Computed values

Within DFT-r2SCAN, Al4Co2Sc3 (space group #174) (opposite spins on successive (0001) layers) is found to have a lattice parameter along the a axis of 7.270 Å, a unit-cell edge length c of 3.239 Å, a density of 4.040 g/cc and a mean NN distance of 2.552 Å.
Within DFT-r2SCAN, AgCuCdSiSe4 (space group I-4) (on the lattice of AgCuZnSiSe4) is found to have a frequency of the lowest Γ-point optical mode (negative values denote imaginary frequencies) of 24.59 cm^-1.
Experiment gives CuGaS2 (I-42d) a band gap of 2.38 eV (chalcopyrite, 298 K). Within HSEsol, chalcopyrite copper thiogallate (space group #122) is found to have a calculated band gap of 2.20 eV.
IrCuAsO6 (space group #15) was studied in r2SCAN+U, where its electron occupation of the 4p subshell per arsenic atom equals 1.1, its band center ε_4p − E_VBM of occupied As states equals -6.75 eV, its electron occupation of the 2p subshell per oxygen atom equals 4.9 and its band center ε_2p − E_VBM of occupied O states equals -4.16 eV.
Within DFT-HSE06, the Ti(Si)–V(C) complex in 4H-carborundum is found to have a double acceptor level (2-/1-) above E_v of 2.41 eV and a double acceptor level (2-/1-) below E_c of 0.73 eV.
CoFeMn (space group #164) was studied in DFT-r2SCAN, where its site magnetic moment (max.) equals 3.33 μB, its saturation magnetic polarisation J_s equals 0.00 T, its magnitude of the spin polarization at the Fermi level equals 0.00 % and its energy of the lowest non-ferromagnetic order relative to the ferromagnetic state equals -11 meV per magnetic atom.
Within DFT-PBEsol, a (100) film of IrCu (about 11 Å thick ({111} on the underlying cubic axes), with Pt for the outermost Cu) is found to have a work function Φ of 5.69 eV.
In6Ga3Sn (space group R32) was studied in DFT-r2SCAN, where its density of states at the Fermi energy equals 0.37 per eV per atom.
CdHgTe2 (space group #62) was studied in HSE06+D3, where its formation energy per atom equals -0.30 eV/atom.
CdCu2GeSe2S2 (space group #5) was studied in DFT-r2SCAN, where its elastic constant C46 equals -1.0 GPa.
Within r2SCAN+rVV10, Nb8AuSe20 (space group #12) is found to have a saturation magnetic polarisation J_s of 0.029 T and a spin polarization of the density of states at the Fermi level of -60 %.
Within r2SCAN+U, VMn2O4 (space group #8) is found to have a saturation magnetic polarisation J_s of 0.89 T.
Rb2PdI2Br4 (space group I4/mmm) was studied in HSE06 + spin-orbit coupling, where its intrinsic carrier density at 600 K equals 1.5e+16 cm^-3 and its intrinsic carrier density at 900 K equals 5.1e+17 cm^-3.
Within DFT-r2SCAN, Bi2CuSc (space group #129) is found to have a ħω_p (intraband, unscreened) of 4.93 eV, an unscreened plasma energy (minimum over polarisation directions) of 3.25 eV, a position of the lowest plasmon resonance of 14.38 eV, a LSPR quality factor −ε′/ε″ (λ = 633 nm) of 0.20, an α_s (opaque sample) of 36 % and a daylight transmittance of a 10 nm film of 18 %.
Within DFT-r2SCAN, Cd2Ca3As2Se2 (space group #58) is found to have an incompressibility of 41 GPa.
Fe3Mg5H20 (space group #119) was studied in DFT-r2SCAN, where its calculated minimum direct energy gap equals 2.40 eV.
IrRuMnNb (space group #216) (under biaxial strain of +1% in the (111) plane, other dimensions fixed) was studied in DFT-HSE06, where its calculated band gap equals 0.00 eV.
Within DFT-HSE06, LiCu2BP2O8(OH)2 (space group P212121) is found to have a largest sphere-integrated Cu moment magnitude of 0.78 μB.
Within r2SCAN+rVV10, TaCO4 (space group R-3) is found to have a cell volume per atom of 14.8 A^3/atom.
AlGa6Ag2 (space group #187) was studied in DFT-r2SCAN, where its V_zz(Ag) equals 3.30 ×10²¹ V/m², its Ag quadrupolar asymmetry parameter η_Q equals 0.00, its V_zz(Al) equals 1.10 ×10²¹ V/m², its Al quadrupolar asymmetry parameter η_Q equals 0.00, its magnitude of e²qQ/h at the Al site equals 3.90 MHz and its highest-frequency Al NQR line equals 1.17 MHz.
The (130) surface of Ni2Mn (space group #71) was studied in DFT-r2SCAN, where its surface energy per unit area equals 2.10 J/m^2.
NaKCsH3 (space group #11) was studied in DFT-r2SCAN, where its m_e* equals 0.62 m₀.
Within r2SCAN+rVV10 and r2SCAN, HgZn2Te3 (space group Cc) is found to have an elastic constant C46 of -7.3 GPa.
In the lab, Fe0.5Pd0.5 (alloy, Fm-3m) shows a saturation moment per atom of 1.604 μB. Within DFT-r2SCAN, L10 iron palladium is found to have a total magnetic moment per atom of 1.75 μB per atom.
Holes in AlPtTa (space group #216) was studied in HSE06 + spin-orbit coupling, where its peak thermoelectric power factor per relaxation time at 300 K equals 27 ×10¹⁰ W/(m K² s), its peak thermoelectric power factor per relaxation time at 600 K equals 55 ×10¹⁰ W/(m K² s) and its peak thermoelectric power factor per relaxation time at 900 K equals 81 ×10¹⁰ W/(m K² s).
Within HSE06 + spin-orbit coupling, holes in tungsten(IV) selenide (space group #187) is found to have a Seebeck coefficient (1e+18 cm⁻³ doping, 600 K) of 625 μV K⁻¹, a Seebeck coefficient (1e+19 cm⁻³ doping, 600 K) of 428 μV K⁻¹, a Seebeck coefficient (1e+20 cm⁻³ doping, 600 K) of 237 μV K⁻¹ and a Seebeck coefficient (1e+21 cm⁻³ doping, 600 K) of 68 μV K⁻¹.
Ru3ErO9 (space group #164) was studied in DFT-r2SCAN, where its incompressibility equals 116 GPa.
fülöppite (Pb3Sb8S15) was studied in a fit to the RPA's screening (on r2SCAN's bands), where its range-separation parameter μ equals 1.21 Å⁻¹.
LuMg(100) [Pm-3m]/InGaN2(010) [Pmc21] [wurtzite (10-10)] was studied in r2SCAN+rVV10, where its closest atomic contact across the interface equals 2.24 Å and its interface dipole equals -0.589 eV.
AmCs4F10 (space group #12) was studied in DFT-r2SCAN, where its local magnetic moment on Am equals 3.82 μB.
Within DFT-r2SCAN, TiBa2OF6 (space group #9) is found to have a distance to the convex hull of 7 meV per atom, a cohesive energy E_c of 5.67 eV/atom and a density of 4.89 g/cc.
Within DFT (LDA), Cr3V2 (space group #139) (+0.5% isotropic strain within the (110) plane) is found to have a mean density of states in a window of roughly ±0.2 eV centred on E_F of 0.622 states/eV per atom, an E_strain of 0.625 meV per atom and a mean biaxial stress (tension positive) of 1.750 GPa.